DFT results

With DFT (r2SCAN), we obtain for orthorhombic BaAg intermetallic (No. 62) a V/N of 36.1 Å3/atom. Experimentally, it has a volume of 35.86 Å³/atom (diffraction).
Calculations on Sr2CuO2Cl2 (I4/mmm) (+3% uniaxial strain along [110]) with DFT (r2SCAN) yield a V/N of 17.9 Å3/atom. When unstrained Sr2CuO2Cl2 (I4/mmm) is measured, the volume is 17.63 Å³/atom (diffraction).
With r²SCAN+rVV10, we obtain for trigonal Cu<sub>2</sub>Mo<sub>2</sub>S<sub>5</sub> (copper molybdenum sulfide) (No. 149) a V/N of 17.1 Å3/atom.
Calculations on tetragonal Ba<sub>5</sub>CuZn<sub>4</sub> intermetallic (No. 123) with WC yield a V/N of 29.4 Å3/atom.
With r²SCAN+U, we obtain for triclinic RaCoF<sub>6</sub> (radium cobalt fluoride) (No. 2) a V/N of 14.1 Å3/atom.
Calculations on Pb2YSbO6 (C2/c) with DFT (r2SCAN) yield a V/N of 14.5 Å3/atom. Measurements on Pb2YSbO6 (C2/c) find a volume of 14.33 Å³/atom (300 K, diffraction).
With optB88-vdW, we obtain for tetragonal InGa<sub>2</sub>AlP<sub>4</sub> (indium gallium aluminum phosphide) (No. 111) a V/N of 22.3 Å3/atom.
Calculations on orthorhombic MnCu<sub>4</sub>Au<sub>3</sub> intermetallic (No. 51) with DFT (r2SCAN) yield a V/N of 14.3 Å3/atom.
With r²SCAN+rVV10, we obtain for tetragonal La<sub>4</sub>InSbS<sub>9</sub> (No. 92) a V/N of 24.9 Å3/atom. Experimentally, it has a volume of 24.90 Å³/atom (293 K, diffraction).
With r²SCAN+rVV10, we obtain for monoclinic C<sub>19</sub>H<sub>18</sub>O<sub>2</sub> (No. 4) a V/N of 9.3 Å3/atom.
With DFT (r2SCAN), we obtain for orthorhombic In<sub>2</sub>WN<sub>4</sub> (indium tungsten nitride) (No. 63) a V/N of 13.8 Å3/atom.
Calculations on monoclinic Sc<sub>4</sub>GeO<sub>8</sub> (No. 12) with r²SCAN+rVV10 yield a V/N of 11.8 Å3/atom.
With TM, we obtain for tetragonal Mg<sub>6</sub>RuS<sub>6</sub>O<sub>2</sub> (No. 139) a V/N of 16.5 Å3/atom.
With DFT (PBEsol), we obtain for double perovskite Sr<sub>2</sub>CrTaO<sub>6</sub> (spin polarization neglected) a V/N of 11.9 Å3/atom.
With r²SCAN+rVV10, we obtain for C24H28Ni2 (P-1) a V/N of 8.6 Å3/atom.
With DFT (r2SCAN), we obtain for monoclinic NaH<sub>3</sub>As<sub>2</sub>O<sub>7</sub> (No. 12) a V/N of 11.1 Å3/atom.
With r²SCAN+rVV10, we obtain for monoclinic Cs<sub>2</sub>PrNdS<sub>4</sub> (cesium praseodymium neodymium sulfide) (No. 10) a V/N of 31.1 Å3/atom.
Calculations on monoclinic C<sub>17</sub>H<sub>17</sub>ClIN<sub>3</sub>O (No. 9) with r²SCAN+rVV10 yield a V/N of 11.1 Å3/atom.
With DFT (r2SCAN), we obtain for orthorhombic ordered NbAs<sub>0.5</sub>P<sub>0.5</sub> (No. 31) a V/N of 17.3 Å3/atom.
Calculations on marcasite osmium dinitride with DFT (r2SCAN) yield a V/N of 9.1 Å3/atom.
With MACE-MPA-0 (a learned potential that was trained on PBE), at its own relaxed structure and not DFT's, we obtain for cubic perovskite calcium zirconium oxide a V/N of 14.4 Å3/atom. As measured, it has a volume of 12.99 Å³/atom (diffraction).
Calculations on orthorhombic MnGa<sub>3</sub>O<sub>6</sub> (manganese gallium oxide) (No. 73) with r²SCAN+U yield a V/N of 10.1 Å3/atom.
With hybrid DFT (HSE06), we obtain for MgCdPb2P4 (I-4) a V/N of 26.6 Å3/atom.
Calculations on monoclinic CuBe<sub>2</sub>F<sub>6</sub> (copper beryllium fluoride) (No. 15) with r²SCAN+U yield a V/N of 11.0 Å3/atom.